How well do first-principles methods describe UCoAl (P-62m)?

Lattice constant a
- experiment: 6.686 Å
- calculated, PBEsol: 6.441 Å

Band gap
- experiment: 0 eV (a metal, no gap)
- calculated, PBEsol: 0.00 eV
- calculated, PBEsol+SOC: 0.00 eV
- calculated, r²SCAN: 0.00 eV
- calculated, rMS-RPBEl: 0.00 eV
- calculated, optB86b-vdW: 0.00 eV

Lattice constant c
- experiment: 3.966 Å (Fe2P type)
- experiment: 3.965 Å (Fe2P type)
- calculated, PBEsol: 3.984 Å